* RhGa3 (P42/mnm): GGA-PBEsol volume per atom 17.1 Å3/atom [experiment: RhGa3 (Cmc21): volume 15.56 Å³/atom (diffraction)]
* Pd9Cu2Sb (P4/mmm): r²SCAN worst-axis resistivity scaling figure of merit ρ0 × λ 17.9 ×10⁻¹⁶ Ω m²
* HgInVI6 (P312): r2SCAN+U+rVV10 largest sphere-integrated spin magnetisation 2.64 Bohr magnetons
* Ca2Pd2Si (C2/c): r²SCAN Pd 4d electron count per atom (filled states) 9.5, centroid of the occupied Pd 4d PDOS (EF = 0) -3.57 eV, Si 3p electron count per atom (filled states) 3.4, centroid of the occupied Si 3p PDOS (EF = 0) -3.03 eV
* Na2Sm2PaS6 (C2/m): r2SCAN+rVV10 volume per atom 25.4 Å3/atom
* Ba6Lu2W3O18 (R-3m), for T = 300 K: r²SCAN percentage ratio of third-order to harmonic forces under classical thermal sampling 16, four-phonon scattering as a percentage of all scattering of heat-carrying phonons 11, coherence contribution to lattice thermal conductivity in percent 18
* Pb6STe5 (P-3m1): MACE-MPA-0 (machine-learned potential) bulk modulus 39 GPa
* film of rhombohedral LiRhO2 (10-14) on cubic GeTe (100): r2SCAN+rVV10 work of separation 1.38 J/m^2, closest atomic contact across the interface 1.93 Å, interface dipole -0.21 eV
* Na2BiPuS4 (P2/m): r²SCAN unsigned on-site spin magnetic moment (Pu, w/ SOC) 4.54 Bohr magnetons
* Sr2Zn6Ge3 (P-62m): r²SCAN single-crystal elastic constant C11 133 GPa, single-crystal elastic constant C12 41.9 GPa, single-crystal elastic constant C13 22.9 GPa, single-crystal elastic constant C33 130 GPa, single-crystal elastic constant C44 37.5 GPa
* TiTa4Cr5 (P4/mmm): GGA-PBEsol cell parameter a 3.053 Å, unit-cell parameter c 15.23 Å, calculated density 12.07 g/cm3, average nearest-neighbor distance 2.639 Å
* Hf4CN (Cmmm), (010) face, t_film = 15.1 Å: HSE WF 3.46 eV
* orthorhombic CaSO4 (010)/cubic CaO (100) heterointerface: r2SCAN+rVV10 with HSE06 band edges valence band lineup (CaSO4 measured from CaO) -2.78 eV, conduction band lineup (CaSO4 measured from CaO) 0.125 eV
* Sc5Al (Cmmm): r²SCAN single-crystal elastic constant C44 57.0 GPa, single-crystal elastic constant C55 56.5 GPa, single-crystal elastic constant C66 57.4 GPa
* K2CaZnP2 (Ibam): r2SCAN+rVV10 volume per atom 26.1 Å3/atom
* kesterite Ag2ZnSiSe4: r²SCAN density of states effective mass for electrons 0.14 mₑ, 300 K effective density of conduction-band states NC 1.4e+18 per cm³, energy difference between the first and second conduction bands 1.31 eV, effective mass (holes) 1.1 mₑ, valence-band density-of-states effective mass 3.8 mₑ, effective DOS Nv (T = 300 K) 1.8e+20 per cm³
* HgZnSe2 (Pna21): HLE16 calculated Eg^dir 1.142 eV
* In4AlPSb4 (R3m): optB88-vdW mean density of states in a window of roughly ±0.2 eV centred on EF 0.042 states/eV per atom
* Cu2AlBS4 (I-4), (001) biaxial strain, ε = +1.6%: GGA-PBEsol minimum optical phonon frequency ω_min at the Γ point (imaginary modes negative) 86.02 cm⁻¹
* zinc-blende gallium nitride (F-43m): GGA-PBEsol Tr(κL)/3 at 300 K 197.4 W/m·K, lattice thermal conductivity (κxx + κyy + κzz)/3 at 300 K with one isotope per element 271.8 W/m·K [experiment: GaN (P63mc): thermal conductivity 2 W/(cm K) (approximate)]
* Cs2Ba3Cu2Sb2S10 (C2/m), S-site Br, 8j, frac. coords. 0.17 0.26 0.23: r2SCAN+rVV10 with HSE06 band edges (remark: further charges may be stable) transition level (+/-) above Ev 0.94 eV, transition level (+/-) below Ec 1.47 eV
* SrMg2As2 (P-3m1): r2SCAN+rVV10 bulk modulus 53 GPa
* Rb2Mn3Br8 (R-3m): r2SCAN+U+rVV10 density of states effective mass for electrons 0.22 mₑ, 300 K effective density of conduction-band states NC 2.6e+18 per cm³, E(next same-spin CB) − E(lowest CB) 1.15 eV, absolute energy difference between the majority- and minority-spin conduction band edges 0.27 eV, effective mass (holes) 2.8 mₑ, valence-band density-of-states effective mass 2.3 mₑ
* NbMnRuRh (F-43m): r²SCAN bare Drude plasma energy 3.31 eV, energy of the lowest plasmon mode 10.02 eV, solar absorptivity of the opaque material 42 %, T_lum (film thickness 10 nm) 12 %, interband ε2 averaged over 800–2500 nm 39
* Ba3Gd2IrO9 (P-3m1): r²SCAN width of the fully spin-polarized energy window below the VBM 0.07 eV, conduction band edge splitting ΔEc between spin channels 3.55 eV
* TiIrZnAl (F-43m), for T = 600 K: r²SCAN heat-carrier mean free path (median) 8.6 nm, median group speed of heat-conducting phonon modes 2.6 km/s, median relaxation time of heat-carrying phonons 3.4 ps
* KAg3CdC6N6 (P312), (0001) biaxial strain, ε = +1.5%: r²SCAN cell parameter a 6.865 Å, unit-cell parameter c 8.409 Å, calculated density 3.054 g/cm3, average nearest-neighbor distance 1.489 Å, d_min(N–first shell) 1.165 Å, longest N bond length in the first coordination shell 1.165 Å
* Zr3PdN (Cmcm): r²SCAN interband contribution to ε2 at 3 eV 8.8, interband contribution to ε2 at 5 eV 9.2
* CuTl2PSe2 (I-4m2): PET-OMat-S (machine-learned potential) formation energy per atom -0.08 eV per atom
* AgTaS3 (Cmcm), for T = 300 K: r²SCAN median speed of heat-carrying phonons along the lowest-κ direction 1.2 km/s, median lifetime of heat-carrying phonons along the direction of lowest thermal conductivity 17 ps
* HfZr2IrAu2Al3 (Amm2): r²SCAN bare Drude plasma energy 2.76 eV, minimum Drude plasma frequency over polarization directions 2.07 eV, energy of the lowest plasmon mode 15.87 eV, solar absorptivity of the opaque material 47 %, T_lum (film thickness 10 nm) 25 %, spectral width of the hyperbolic regime 0.00 eV
* Sn2Te5 (C2/m): r2SCAN+rVV10 K/μ 1.82, compressional wave velocity 2.45 km/s, transverse sound velocity 1.38 km/s, average sound velocity 1.53 km/s, Debye temperature θD 140 K, κ_min 0.27 W/m·K